We ran r²SCAN+U+rVV10 on MoO(PO4) (space group P4/n) and found that its V/N is 11.3 A^3/atom. Experimentally, MoO(PO4) (Cc) has a volume of 12.23 Å³/atom (300 K, diffraction).
When Bi3Ir (space group Im-3) is calculated with r²SCAN+rVV10, the V/N is 28.4 A^3/atom.
We ran r²SCAN on A15 V3Si (space group Pm-3n) (-1% uniaxial strain along [110]) and found that its V/N is 12.8 A^3/atom. As measured, unstrained V3Si (Pm-3n) has a volume of 13.03 Å³/atom (diffraction).
When In2Rb (space group Imma) is calculated with r²SCAN+D3(BJ)-ATM, the V/N is 33.2 A^3/atom.
When Fe3Sb2 (space group P-6m2) is calculated with r²SCAN+rVV10, the V/N is 16.7 A^3/atom.
We ran r²SCAN on PbAg2SrCl6 (space group R-3) (-1.5% uniaxial strain along [1-100]) and found that its V/N is 29.2 A^3/atom.
When PbAg2BaF8 (space group I-4) is calculated with r²SCAN, the V/N is 16.4 A^3/atom.
We ran r²SCAN on HfLi2AsP (space group P3m1) and found that its V/N is 17.5 A^3/atom.